Computed values

When triclinic YNbPd2Se5 (yttrium niobium palladium selenide) (space group P1) is calculated with r²SCAN+rVV10, the calculated E_g is 0.00 eV.
When monoclinic Pr3GeO9P (space group P2_1/c) is calculated with HSE06 (remark: 4f levels left out), the calculated E_g is 6.51 eV.
We ran HSE06 on La2O2(SO4) (space group C2/c) and found that its calculated E_g is 6.88 eV. In the lab, it shows a band gap of 5.3 eV (monoclinic).
We ran r²SCAN on Ca3Rh4Al12 (space group P63/mmc) and found that its calculated E_g is 0.00 eV.
We ran LDA on CdP2 (space group Pna21) (at 2 GPa) and found that its calculated E_g is 1.33 eV. In the lab, CdP2 (phase not stated) at ambient pressure shows a band gap of 2.02 eV.
When trigonal In5GaN6 (indium gallium nitride) (space group P3m1) is calculated with PBEsol, the calculated E_g is 0.00 eV.
We ran r²SCAN on α-BaZr(PO4)2 (space group C2/m) and found that its calculated E_g is 4.97 eV.
We ran HSE06 on triclinic Ag2ZnSiTe3S (space group P1) and found that its calculated E_g is 1.78 eV.
We ran PBEsol on SrNiSO6 (space group P312) (+0.5% biaxial strain in the (0001) plane) and found that its calculated E_g is 1.08 eV.
We ran HSE06 on triclinic K4TiO4 (potassium titanium oxide) (space group P-1) and found that its calculated E_g is 4.71 eV.
We ran r²SCAN on tetragonal ordered Mg0.5Cd0.25Zn0.25S (space group P-42m) and found that its calculated E_g is 2.91 eV.
When cubic CeRu4Sb12 (cerium ruthenium antimonide) (space group Im-3) is calculated with B3LYP, the calculated E_g is 0.00 eV. Measurements on it find an optical gap of 0.05 eV (charge hybridization gap, metallic conduction, low temperature, optical conductivity).
When monoclinic Hf4Nb3C7 (hafnium niobium carbide) (space group C2/m) is calculated with SCAN, the calculated E_g is 0.00 eV.
When orthorhombic ordered Ga0.2In0.8P0.4As0.6 (space group Imm2) (+3% (001) biaxial strain, out-of-plane dimension fixed) is calculated with HSE06, the calculated E_g is 0.45 eV.
When orthorhombic BaPb2Hf3O9 (barium lead hafnium oxide) (space group Cmmm) is calculated with SOGGA11-X, the calculated E_g is 6.40 eV.
We ran HSE06 on Ra3In2UO9 (space group P-3m1) and found that its calculated E_g is 3.13 eV.
When delta-CsPbI3 (space group Pnma) (on the r2SCAN+rVV10 structure) is calculated with an optimally tuned hybrid with spin-orbit coupling, the calculated E_g is 3.36 eV.
When MoSi2-type Al2Os is calculated with r²SCAN, the calculated E_g is 0.47 eV.
We ran WC on monoclinic HgMg2Se2Te (space group Cm) and found that its calculated E_g is 1.17 eV.
We ran r²SCAN on orthorhombic Sc2AuAs (scandium gold arsenide) (space group Cmcm) and found that its calculated E_g is 0.00 eV.
When In2Al2NAs3 (space group Amm2) (+4.5% shear strain between [100] and [001]) is calculated with r²SCAN-L, the calculated E_g is 0.00 eV.
We ran r²SCAN+rVV10 on trigonal TlNiGaF6 (thallium nickel gallium fluoride) (space group P312) and found that its calculated E_g is 3.37 eV.
When 3R-tungsten disulfide (+2.4% axial strain along [1-100] at fixed cross-section) is calculated with HSE06+D3(BJ), the calculated E_g is 1.46 eV. In the lab, unstrained WS2 (3R, R3m) shows an optical gap of 2.07 eV.
We ran r²SCAN+rVV10 on monoclinic C10H13N3O7 (space group P2_1) and found that its calculated E_g is 2.53 eV.
When CrRu3P2 (space group Pmc21) is calculated with r²SCAN, the calculated E_g is 0.00 eV.
We ran BLYP on SrZn3Si (space group I4mm) and found that its calculated E_g is 0.00 eV.
When hexagonal Ni5Si3 (nickel silicide) (space group P6_3/mcm) is calculated with r²SCAN, the calculated E_g is 0.00 eV.
When orthorhombic SrHf2F11 (strontium hafnium fluoride) (space group Ibam) is calculated with HSE06, the calculated E_g is 0.00 eV.
We ran HSE06 on tetragonal PtPd2Au intermetallic (space group P4/mmm) (+1% (001) biaxial strain) and found that its calculated E_g is 0.00 eV.
We ran HSE06 on monoclinic strontium aluminate (space group C2) and found that its calculated E_g is 5.87 eV. Measurements on SrAl2O4 (P21) find an optical gap of 6.5 eV (onset of fundamental absorption in VUV spectra).
When monoclinic C18H15NO2 (space group P2_1) (external pressure of 1.5 GPa) is calculated with M08-SO, the calculated E_g is 7.19 eV.
When orthorhombic ordered Cs2MgSn0.5Si0.5 (space group Amm2) is calculated with GW (G0W0@r²SCAN), the calculated E_g is 0.96 eV.